First-principles data

- Cu2SiSe3 (space group Imm2): HSE06 average volume per atom 21.0 Å³/atom
- 2H-SnS2 (space group P-3m1), -1% biaxial strain in the (0001) plane: PBE+rVV10L average volume per atom 23.4 Å³/atom
- 6H-silicon carbide, uniaxially strained by +3% along [0001]: GFN1-xTB (tight binding) average volume per atom 11.5 Å³/atom [experiment: unstrained SiC (6-layer polytype, P63mc): volume = 10.36 Å³/atom (diffraction)]
- La2Cu2O5 (space group C2/c): r²SCAN+rVV10 average volume per atom 12.6 Å³/atom [experiment: La2Cu2O5 (Pbam): volume = 12.44 Å³/atom (10 K, diffraction)]
- Mg5SiAs2 (space group R-3m): r2SCAN average volume per atom 21.2 Å³/atom
- CaAu (space group Pm-3m): r2SCAN average volume per atom 23.4 Å³/atom
- Ti2CuAg (space group P4/mmm): PBE average volume per atom 15.8 Å³/atom
- Ca3PI3 (space group Pm-3m): r²SCAN+rVV10 average volume per atom 33.1 Å³/atom [experiment: Ca3PI3 (I4132): volume = 33.35 Å³/atom (diffraction)]
- ZnAl2Se4 (space group I-4): PET-OMAD-S+D3(BJ) (machine-learned potential) average volume per atom 22.5 Å³/atom [experiment: volume = 23.58 Å³/atom (diffraction)]
- Li5Zn2 (space group R-3m): PET-OMat-S (machine-learned potential) average volume per atom 16.1 Å³/atom
- La2Al2Si (space group Cmcm): r2SCAN average volume per atom 25.8 Å³/atom
- Cd2SSe (space group P-4m2): SCAN average volume per atom 26.8 Å³/atom
- LiBeB4N5 (space group Cmcm): r²SCAN+rVV10 average volume per atom 9.0 Å³/atom
- SrMg2N2 (space group P-3m1): PET-OMat-S (machine-learned potential) average volume per atom 14.7 Å³/atom
- TaCo2Ag (space group P4/mmm): PBEsol average volume per atom 13.1 Å³/atom
- ZrNbCN (space group I4_1md): r2SCAN average volume per atom 11.8 Å³/atom
- Cd2HgSeTe2 (space group I-4m2): Stillinger-Weber (force field) average volume per atom 31.7 Å³/atom
- HfGeF8 (space group C2/c): r2SCAN average volume per atom 13.7 Å³/atom
- ZrCuGe (space group Pnma): r2SCAN average volume per atom 16.1 Å³/atom
- Sc7As3 (space group P6_3mc): r2SCAN average volume per atom 21.0 Å³/atom
- antiperovskite Lu3InN (space group Pm-3m): r2SCAN average volume per atom 20.4 Å³/atom [experiment: volume = 20.39 Å³/atom (diffraction)]
- magnesium silicide (space group Fm-3m): SevenNet-l3i5 (machine-learned potential) average volume per atom 21.4 Å³/atom [experiment: volume = 21.34 Å³/atom (diffraction)]
- Sr2SO (space group P4/mmm): PBE average volume per atom 23.4 Å³/atom
- CsCl-type TiRu, pressure: 3 GPa: PBE average volume per atom 14.4 Å³/atom [experiment: TiRu (Pm-3m) at ambient pressure: volume = 14.47 Å³/atom (diffraction)]
- Pd3PtAl3Si (space group R3): r2SCAN average volume per atom 14.3 Å³/atom
- KLiZnS2 (space group I-4m2): r2SCAN average volume per atom 20.6 Å³/atom
- Ti2V2BeC4 (space group P3m1): r2SCAN average volume per atom 9.1 Å³/atom
- Y2Co3Sn (space group P6_3/mmc): PBEsol average volume per atom 16.6 Å³/atom
- layered LiRhO2 (space group R-3m), -1% equibiaxial strain in (0001): PBEsol average volume per atom 9.2 Å³/atom
- TiTa2C3 (space group I4/mmm): RPBE average volume per atom 11.1 Å³/atom
- Cu (space group Fm-3m), -2.25% biaxial strain in the (001) plane: PBE average volume per atom 11.8 Å³/atom [experiment: unstrained Cu (Fm-3m): volume = 11.58 Å³/atom (diffraction)]
- B1 sodium chloride, pressure: 4 GPa: SCAN average volume per atom 19.2 Å³/atom [experiment: NaCl (Fm-3m) at ambient pressure: volume = 21.99 Å³/atom (293 K, diffraction)]